Simulation summary

According to r²SCAN, Ba₃Gd₂O₇ (space group No. 139) has a convex hull distance ΔE_hull of 100 meV per atom, a cohesion energy of 5.75 eV atom⁻¹, a N(EF) of 0.12 per eV per atom, a bare Sommerfeld coefficient of 3.2 mJ/(mol K²) and a ρ of 6.52 g/cm^3. According to r²SCAN, SrCaLa2Rh (space group P4/mmm) has a convex hull distance ΔE_hull of 50 meV per atom, a cohesion energy of 3.76 eV atom⁻¹, a N(EF) of 0.76 per eV per atom, a bare Sommerfeld coefficient of 9.00 mJ/(mol K²) and a ρ of 4.45 g/cm^3. At the r2SCAN+rVV10 level, ZrTaTe₄ (space group No. 164) shows a convex hull distance ΔE_hull of 43 meV per atom, a cohesion energy of 4.76 eV atom⁻¹, a N(EF) of 0.57 per eV per atom, a bare Sommerfeld coefficient of 8.10 mJ/(mol K²), a ρ of 7.51 g/cm^3 and an energy of formation including the spin-orbit interaction of -0.696 eV atom⁻¹. According to r²SCAN, Ba3Ag3Ga (space group C2/m) has a convex hull distance ΔE_hull of 47 meV per atom, a cohesion energy of 2.80 eV atom⁻¹, a N(EF) of 0.66 per eV per atom, a bare Sommerfeld coefficient of 10.92 mJ/(mol K²) and a ρ of 5.79 g/cm^3. According to r²SCAN, Li₂YIn (space group No. 225) has a convex hull distance ΔE_hull of 0.0 meV per atom, a cohesion energy of 2.80 eV atom⁻¹, a N(EF) of 0.22 per eV per atom, a bare Sommerfeld coefficient of 2.04 mJ/(mol K²) and a ρ of 4.51 g/cm^3. At the r²SCAN level, Ag₃InGa₉ (space group No. 12) shows a convex hull distance ΔE_hull of 166 meV per atom, a cohesion energy of 2.66 eV atom⁻¹, a N(EF) of 0.36 per eV per atom, a bare Sommerfeld coefficient of 10.9 mJ/(mol K²) and a ρ of 7.07 g/cm^3. According to r2SCAN+rVV10, CeSbS (space group No. 129) has a convex hull distance ΔE_hull of 0.0 meV per atom, a cohesion energy of 5.14 eV atom⁻¹, a N(EF) of 0.14 per eV per atom, a bare Sommerfeld coefficient of 0.96 mJ/(mol K²), a ρ of 6.39 g/cm^3 and an energy of formation including the spin-orbit interaction of -1.734 eV atom⁻¹. At the r²SCAN level, Y₆RhSe₅ (space group No. 12) shows a convex hull distance ΔE_hull of 0.0 meV per atom, a cohesion energy of 5.42 eV atom⁻¹, a N(EF) of 0.57 per eV per atom, a bare Sommerfeld coefficient of 16.1 mJ/(mol K²) and a ρ of 5.85 g/cm^3. According to r²SCAN, Ni2Cu2AuZn2 (space group C2/m) has a convex hull distance ΔE_hull of 88 meV per atom, a cohesion energy of 3.43 eV atom⁻¹, a N(EF) of 0.46 per eV per atom, a bare Sommerfeld coefficient of 7.70 mJ/(mol K²), a ρ of 10.84 g/cm^3 and an energy of formation including the spin-orbit interaction of -0.086 eV atom⁻¹. At the r²SCAN level, Ti₃MoIr₂ (space group No. 123) shows a convex hull distance ΔE_hull of 80 meV per atom, a cohesion energy of 6.39 eV atom⁻¹, a N(EF) of 0.65 per eV per atom, a bare Sommerfeld coefficient of 9.12 mJ/(mol K²), a ρ of 11.45 g/cm^3 and an energy of formation including the spin-orbit interaction of -0.726 eV atom⁻¹. According to r2SCAN+rVV10, NbOsTe₄ (space group No. 31) has a convex hull distance ΔE_hull of 20 meV per atom, a cohesion energy of 4.56 eV atom⁻¹, a N(EF) of 0.38 per eV per atom, a bare Sommerfeld coefficient of 5.40 mJ/(mol K²), a ρ of 8.42 g/cm^3 and an energy of formation including the spin-orbit interaction of -0.323 eV atom⁻¹. At the r2SCAN+rVV10 level, RbNaPdSb₂ (space group No. 63) shows a convex hull distance ΔE_hull of 48 meV per atom, a cohesion energy of 2.90 eV atom⁻¹, a N(EF) of 0.21 per eV per atom, a bare Sommerfeld coefficient of 2.50 mJ/(mol K²), a ρ of 5.05 g/cm^3 and an energy of formation including the spin-orbit interaction of -0.496 eV atom⁻¹. At the r²SCAN level, Rh₄ZnB₃ (space group No. 47) shows a convex hull distance ΔE_hull of 47 meV per atom, a cohesion energy of 5.64 eV atom⁻¹, a N(EF) of 0.27 per eV per atom, a bare Sommerfeld coefficient of 5.12 mJ/(mol K²) and a ρ of 9.51 g/cm^3. According to r²SCAN, Sr₂Ca₆Pd (space group No. 225) has a convex hull distance ΔE_hull of 15 meV per atom, a cohesion energy of 2.42 eV atom⁻¹, a N(EF) of 0.57 per eV per atom, a bare Sommerfeld coefficient of 12.06 mJ/(mol K²) and a ρ of 2.30 g/cm^3. Experiment gives PdTe (P63/mmc) a cohesive energy of 626 kJ/mol (heats of formation), a Sommerfeld coefficient of 6.3 mJ/(mol K²) (below 10 K, from the heat capacity, on a polycrystal) and a formation enthalpy of -9 kcal/mol (298 K). Experiment gives PdTe (kotulskite, nickeline type, P63/mmc) a density of 9.18 g/cm³. At the r²SCAN level, PdTe (palladium monotelluride) (space group No. 44) shows a convex hull distance ΔE_hull of 84 meV per atom, a cohesion energy of 3.47 eV atom⁻¹, a N(EF) of 0.55 per eV per atom, a bare Sommerfeld coefficient of 2.58 mJ/(mol K²), a ρ of 8.30 g/cm^3 and an energy of formation including the spin-orbit interaction of -0.280 eV atom⁻¹. According to r²SCAN, Ti₄GaC₂Se (space group No. 187) has a convex hull distance ΔE_hull of 23 meV per atom, a cohesion energy of 5.93 eV atom⁻¹, a N(EF) of 0.26 per eV per atom, a bare Sommerfeld coefficient of 4.80 mJ/(mol K²) and a ρ of 5.58 g/cm^3. According to r²SCAN, Sr2LaMg (space group P4mm) has a convex hull distance ΔE_hull of 62 meV per atom, a cohesion energy of 2.31 eV atom⁻¹, a N(EF) of 0.78 per eV per atom, a bare Sommerfeld coefficient of 7.32 mJ/(mol K²) and a ρ of 3.25 g/cm^3. According to r²SCAN, IrCuZn₄ (space group No. 63) has a convex hull distance ΔE_hull of 45 meV per atom, a cohesion energy of 3.00 eV atom⁻¹, a N(EF) of 0.22 per eV per atom, a bare Sommerfeld coefficient of 3.12 mJ/(mol K²), a ρ of 10.8 g/cm^3 and an energy of formation including the spin-orbit interaction of -0.177 eV atom⁻¹. At the r2SCAN+rVV10 level, BaMo₆Te₆ (space group No. 174) shows a convex hull distance ΔE_hull of 0.0 meV per atom, a cohesion energy of 4.66 eV atom⁻¹, a N(EF) of 0.15 per eV per atom, a bare Sommerfeld coefficient of 4.5 mJ/(mol K²), a ρ of 6.92 g/cm^3 and an energy of formation including the spin-orbit interaction of -0.554 eV atom⁻¹. According to r²SCAN, LaPd₄Al₈ (space group No. 139) has a convex hull distance ΔE_hull of 37 meV per atom, a cohesion energy of 4.51 eV atom⁻¹, a N(EF) of 0.30 per eV per atom, a bare Sommerfeld coefficient of 9.2 mJ/(mol K²) and a ρ of 6.04 g/cm^3. At the r²SCAN level, Ni₈Ga₂P (space group No. 71) shows a convex hull distance ΔE_hull of 79 meV per atom, a cohesion energy of 4.52 eV atom⁻¹, a N(EF) of 0.56 per eV per atom, a bare Sommerfeld coefficient of 14.4 mJ/(mol K²) and a ρ of 8.58 g/cm^3. At the r²SCAN level, La₂Ru₂Al₂C (space group No. 12) shows a convex hull distance ΔE_hull of 12 meV per atom, a cohesion energy of 5.57 eV atom⁻¹, a N(EF) of 0.51 per eV per atom, a bare Sommerfeld coefficient of 8.33 mJ/(mol K²) and a ρ of 6.39 g/cm^3. At the r²SCAN level, Zr3Cu5Al6 (space group Pmmn) shows a convex hull distance ΔE_hull of 50 meV per atom, a cohesion energy of 4.57 eV atom⁻¹, a N(EF) of 0.54 per eV per atom, a bare Sommerfeld coefficient of 17.8 mJ/(mol K²) and a ρ of 5.76 g/cm^3. At the r²SCAN level, Ir2PdZn8 (space group Immm) shows a convex hull distance ΔE_hull of 55 meV per atom, a cohesion energy of 3.01 eV atom⁻¹, a N(EF) of 0.28 per eV per atom, a bare Sommerfeld coefficient of 7.4 mJ/(mol K²), a ρ of 10.68 g/cm^3 and an energy of formation including the spin-orbit interaction of -0.259 eV atom⁻¹.